Computed values

ThCr2Si2-type BaCo₂As₂ (I4/mmm) was studied in PBEsol+DMFT at 600 K with a fixed double counting, paramagnetic, where its calculated paramagnetic-phase band gap from dynamical mean-field theory equals 0.0 eV, its DMFT quasiparticle mass enhancement m*/m_b equals 1.51, its γ_DMFT per f.u. equals 26.3 mJ/(mol K²), its max. local √⟨m_z²⟩ (DMFT) equals 1.46 μ_B and its DMFT long-time local moment along one axis in the paramagnetic state, maximum over sites equals 0.33 μ_B. Experimentally, BaCo2As2 (I4/mmm) has a band gap of 0 eV (a metal, no gap) and a Sommerfeld coefficient of 44.4 mJ/(mol K²) (below 10 K, by relaxation calorimetry, on a single crystal).